compound  space group  system  method  calculated band gap [eV]  observed
PbTe2  I4/mcm  -  AM05  0.0  -
orthorhombic ordered ScTa0.5Nb0.5O4  Pnc2, no. 30  (001) in-plane biaxial strain of -1.2%  DFT (r2SCAN)  3.5  -
rhombohedral In4SnSe8  R3m, no. 160  -  HSE06 with spin-orbit coupling  0.4  -
Sr2SnO4  P-62m  -  hybrid DFT (HSE06)  4.0  Sr2SnO4 (Cmce): optical gap = 4.6 eV (roughly, at an unstated temperature, by optical absorption)
zinc-blende ZnO  -  -  DFT (PBEsol)  0.6  band gap = 3.27 eV (zinc blende)
tetragonal YZnNiGe2  I-4m2, no. 119  -  HSE03  0.0  -
trigonal La3Pd6Zn2Al  P-3m1, no. 164  (10-10) facet, 4.9 Å thick layer  hybrid DFT (HSE06)  0.0  -
orthorhombic SrMg2Ti2O7  Imm2, no. 44  -2% strain applied along the [100] axis  hybrid DFT (HSE06)  3.9  -
orthorhombic BiPO4  Cmcm, no. 63  (100) facet, 7.0 Å thick layer  HSEsol  5.4  bulk BiPO4 (phase not stated): optical gap = 4.2 eV (Tauc-type extrapolation, hydrothermal powder, UV-Vis diffuse reflectance)
cubic Cs3TeO4F  P-43m, no. 215  -  mBJ  5.4  -
tetragonal ordered Na1.5Li0.5ZnSiS4  P-4, no. 81  -  DFT (r2SCAN)  3.9  -
tetragonal K2HgGeSe4  I-42m, no. 121  -  HSE12  2.8  -